BiCl6KPb (space group P-31c, #163) by r2SCAN shifted to the HSE06 gap with spin–orbit coupling → E_onset (direct absorption, α = 1/μm) 3.62 eV, calculated onset energy in excess of the band gap Eg 0.21 eV, E_onset (direct absorption, α = 10/μm) 3.84 eV, direct absorption coefficient at 589 nm 0.00 per μm, ideal solar cell efficiency η (thickness L = 0.5 μm, direct absorption) 0.9 %
AsCs3Nb2Se11 (space group Cc, #9) by DFT (PBEsol) → ΔEf -0.76 eV per atom
Cmc21 Si2N2O(010) on F-43m YPtSb(100) by r2SCAN+rVV10 → ideal work of separation (W_sep) 1.96 J m-2, shortest nearest-neighbour distance across the interface 2.28 Å, interface dipole barrier 1.20 eV
CrNiO9P2Zn (space group Pnma, #62) by r2SCAN+U → volume per atom 11.2 A^3/atom
CsOH (space group Pnma) by r2SCAN meta-GGA → electronic dielectric constant 2.77, phonon contribution to the static permittivity 8.82, refr. index 1.66, n_max − n_min 0.010, reflectivity below the band gap 0.062, electronic dipole polarizability 4.93 Å³ per formula unit
KLiFe2I8 (space group C2/m) by r2SCAN+U+rVV10 → K-site Vzz -1.13 ×10²¹ V/m², η of the EFG at K 0.66, absolute value of the nuclear quadrupole coupling constant of potassium 1.65 MHz, highest nuclear quadrupole resonance frequency of potassium 0.881 MHz, Li-site Vzz 0.028 ×10²¹ V/m², η of the EFG at Li 0.59
Au4Si4Y3 (space group Immm, #71) by r2SCAN meta-GGA → calculated fundamental gap including spin–orbit effects 0.00 eV
amorphous Zr62N38 by r2SCAN meta-GGA (remark: a learned potential made the glass; some cells are partly ordered; not converged) → thermoelectric power (TEP) at 300 K 1.5 uV/K
P-3m1 MgBe2N2(10-11)/P63mc GaN(10-10) interface by r2SCAN+rVV10 with HSE06 band edges → band offset VBM(MgBe2N2) − VBM(GaN) 0.207 eV, band offset CBM(MgBe2N2) − CBM(GaN) 2.43 eV
Co4Pt3Ni (space group Immm) by EAM (force field) → volume per atom 12.3 A^3/atom
AgPtRh (space group P2/m, #10), superlattice, 1/1 stacking by HSE06 hybrid DFT → calculated bandgap energy 0.00 eV
Ba2HgO3 (space group R-3m, #166) by r2SCAN meta-GGA → ΔEf -2.12 eV per atom
Cd2PbRb2Te4 (space group C2/m, #12), lattice parameters set to Rb2PbCd2Se4 values by r2SCAN meta-GGA → lowest zone-centre optic mode frequency (negative when imaginary) 40.26 cm^-1
Ba2MnO6Ti (space group Fm-3m, #225) by PET-OMat-S (machine-learned potential) (remark: not the ground state) → lowest zone-centre optic mode frequency (negative when imaginary) -122.1 cm^-1
calcium titanate (CaTiO3) (space group Cmcm, #63), free holes by HSE06 with spin–orbit coupling → Seebeck coefficient at 300 K and a carrier concentration of 1e+18 cm⁻³ 631 uV/K, Seebeck coefficient at 300 K and a carrier concentration of 1e+19 cm⁻³ 433 uV/K, Seebeck coefficient at 300 K and a carrier concentration of 1e+20 cm⁻³ 238 uV/K, Seebeck coefficient at 300 K and a carrier concentration of 1e+21 cm⁻³ 80 uV/K
ordered In0.5Al0.5N (space group Pmc21, #26) by r2SCAN meta-GGA → ΔEf -0.83 eV per atom
Al7GeRe4 (space group P3212, #153) by r2SCAN meta-GGA → signed spin polarisation of the current (majority +, minority −) -9 %, lowest Drude plasma frequency in any crystal direction 1.54 eV, ωp (maximum over directions) 2.78 eV, resistivity scaling figure of merit ρ0 × λ 23.7 10⁻¹⁶ Ω m², best-axis resistivity scaling figure of merit ρ0 × λ 13.8 10⁻¹⁶ Ω m², resistivity–mean free path product along the least favorable axis 36.8 10⁻¹⁶ Ω m²
InLaO (space group P4/nmm, #129) by HSE06 hybrid DFT → ΔEf -2.18 eV per atom
YMg3Cu8 (space group R3m) by r2SCAN meta-GGA → Y-site Vzz -2.21 ×10²¹ V/m², η of the EFG at Y 0.00
Mg5TeSe4 (space group P3m1) by r2SCAN+rVV10 shifted to the HSE06 gap → no(589 nm) 2.23, refractive index along the c axis at 589 nm 2.26
aluminum nitride (AlN), Mo_{Al}, at the defect's most favorable μ limit by r2SCAN with HSE06 band edges → formation energy E_f of the defect with charge +3 for a Fermi level at the top of the valence band -3.37 eV, formation energy E_f of the defect with charge +2 for a Fermi level at the top of the valence band -2.12 eV, formation energy E_f of the defect with charge +1 for a Fermi level at the top of the valence band -0.30 eV, formation energy E_f of the defect with charge 0 for a Fermi level at the top of the valence band 3.68 eV, formation energy E_f of the defect with charge -1 for a Fermi level at the top of the valence band 8.12 eV, formation energy E_f of the defect with charge -2 for a Fermi level at the top of the valence band 13.95 eV
1T-titanium disulfide, P_{S}, at the defect's most favorable μ limit by r2SCAN+rVV10 with HSE06 band edges (remark: further charges may be stable) → formation energy with the Fermi level at midgap 1.43 eV
Mn2O9Sr3W (space group P-3m1, #164) by r2SCAN+U → Mn-site Vzz -0.43 ×10²¹ V/m², η of the EFG at Mn 0.00, absolute value of the nuclear quadrupole coupling constant of manganese 3.43 MHz, highest nuclear quadrupole resonance frequency of manganese 1.03 MHz, W-site Vzz -0.33 ×10²¹ V/m², η of the EFG at W 0.00
zircon lutetium orthovanadate by HSE06+D3 → calculated bandgap energy 4.61 eV [experimental value: band gap = 3.79 eV (normal-incidence reflectance maximum)]